Simulation summary

r2SCAN run on ZrTa2CoB6 (Amm2, orthorhombic) finished: D_calc = 9.86 g/cm^3, E_coh per atom = 7.05 eV/atom, electronic density of states at the Fermi level N(EF) = 0.24 per eV per atom
PET-MAD-S 1.6 (machine-learned potential) run on ZrSiC2 (P3m1, trigonal) finished: wavenumber of the lowest-lying optical phonon at the Brillouin zone centre (negative if imaginary) = 211.3 cm^-1
PBE run on TaRhCoAl (P4mm, tetragonal) finished: electronic density of states near the Fermi level (within about 0.2 eV) = 0.667 states/eV per atom, average vF = 4.078 10⁵ m/s, ħω_p (directional average) = 5.154 eV, intraband plasma frequency ωp (E ∥ ab) = 5.055 eV, ωp ∥ c = 5.348 eV, ⟨ρλ⟩ (orientational average) = 9.266 10⁻¹⁶ Ω m²
PBE run on β-Si3N4 (P63/m), (0001) surface, 7.3 Å film finished: calculated lowest direct bandgap = 1.966 eV [observed: bulk Si3N4 (Fd-3m): band gap = 4.85 eV (powder, soft X-ray emission and absorption)]
r2SCAN run on YRh3C (Pm-3m) finished: D_calc = 9.51 g/cm^3, energy relative to competing phases = 8 meV per atom, E_coh per atom = 6.16 eV/atom, electronic density of states at the Fermi level N(EF) = 0.09 per eV per atom
PBEsol+DMFT at 600 K with U = 8.3 eV and no U on the anions run on CoSbOF5 (P2/c, monoclinic), u: 8.3, double counting: following, kelvin: 600 finished: percentage of magnetic-ion-derived states at the poorer edge of the DMFT gap Eg, reported as 0 if Eg is zero or set by a wide band = 1 %
r²SCAN+D4 run on germanium(II) telluride (Pnma, orthorhombic) finished: D_calc = 5.91 g/cm^3 [observed: GeTe (R3m): density = 6.14 g/cm³]
PBEsol run on BeHgS2 (R3m), +3.6% uniaxial strain along [0001], other dimensions held finished: nearest-neighbor distance averaged over all atoms = 2.228 Å, minimum first-shell coordination distance d_min of Be = 2.080 Å, first-shell Be bond distance (max.) = 2.254 Å